At the r²SCAN level, NbBaKO4 (Pna2_1, no. 33) shows an E_form of -2.88 eV/atom.
At the HSE level, FePrO3 (Pnma, no. 62) shows an E_form of -2.67 eV/atom. Experiment gives it a formation enthalpy of -1365 kJ/mol (compiled experimental thermochemistry).
According to MACE-MPA-0 (machine-learned potential), Cu2AgNi (I4/mmm, no. 139) has an E_form of 0.14 eV/atom.
At the GGA-PBEsol level, Ti4ZrC2N3 (R-3m, no. 166) shows an E_form of -1.51 eV/atom.
At the r²SCAN level, BaRbBr3 (Pnma, no. 62) shows an E_form of -2.32 eV/atom.
At the GGA-PBE level, TaFeO4 (P2/c, no. 13) shows an E_form of -2.15 eV/atom.
At the GGA-PBE level, Ir7Gd4Si6 (Im-3m, no. 229) shows an E_form of -0.97 eV/atom.
According to r2SCAN+rVV10, BaPb3Cl8 (Pm) has an E_form of -1.85 eV/atom.
According to GGA-PBE, Cs3SF (Pnma) has an E_form of -1.65 eV/atom.
At the r²SCAN level, Ga2Au2Ba (I4/mmm, no. 139) shows an E_form of -0.61 eV/atom.
At the PW91 level, ZrHfCN (P3m1, no. 156) shows an E_form of -1.24 eV/atom.
According to r²SCAN, CaNaP (Pnma, no. 62) has an E_form of -0.98 eV/atom.
According to r²SCAN, Pt2RhIr (P3m1, no. 156) has an E_form of 0.04 eV/atom.
At the r2SCAN+U level, FeCo2Ba3O8 (P3m1, no. 156) shows an E_form of -2.05 eV/atom.
At the r²SCAN level, InCsCl2F2 (P4/mmm, no. 123) shows an E_form of -2.35 eV/atom.
According to GGA-PBE, Rh5Ta3B2 (P4/mbm, no. 127) has an E_form of -0.44 eV/atom.
According to r²SCAN, HfVP (I4/mmm) has an E_form of -1.14 eV/atom.
According to r2SCAN+rVV10, Tl2S (P31m, no. 157) has an E_form of -0.42 eV/atom. Experimentally, Tl2S (R-3) has a formation enthalpy of -97.1 kJ/mol (298 K).
According to r2SCAN+U+rVV10, V4Li2O9 (P4/n, no. 85) has an E_form of -2.38 eV/atom.
At the rev-vdW-DF2 level, Cu3SrO4 (Pmmm, no. 47) shows an E_form of -1.23 eV/atom.
At the r²SCAN level, MgSrBaSi2 (Amm2, no. 38) shows an E_form of -0.47 eV/atom.
At the r²SCAN level, Cd2HgPd (I4/mmm, no. 139) shows an E_form of -0.18 eV/atom.
At the r2SCAN+rVV10 level, Nb2ZrAsTe3 (P2_1/m, no. 11) shows an E_form of -0.80 eV/atom.
At the GGA-PBE level, CrTiKH7 (Cmme, no. 67) shows an E_form of -0.14 eV/atom.
At the r²SCAN level, BaBC3N3(CN) (C2/m) shows an E_form of -0.11 eV/atom.
At the r²SCAN level, Al9Ir3Y2 (Cmcm, no. 63) shows an E_form of -0.95 eV/atom.
At the r2SCAN+rVV10 level, WBa3O3N2 (Cc, no. 9) shows an E_form of -2.22 eV/atom.
According to r²SCAN, Os7Si3B5 (P-62m) has an E_form of 0.01 eV/atom.
According to r²SCAN, Pd2Co3Fe11 (Pm-3m, no. 221) has an E_form of -0.06 eV/atom.
At the r²SCAN level, CsLiO2 (Cmcm) shows an E_form of -1.26 eV/atom.
At the r²SCAN level, Cr4K3F12 (Im-3m, no. 229) shows an E_form of -2.94 eV/atom.
At the r²SCAN level, PtKCsP2 (Pmma, no. 51) shows an E_form of -0.65 eV/atom.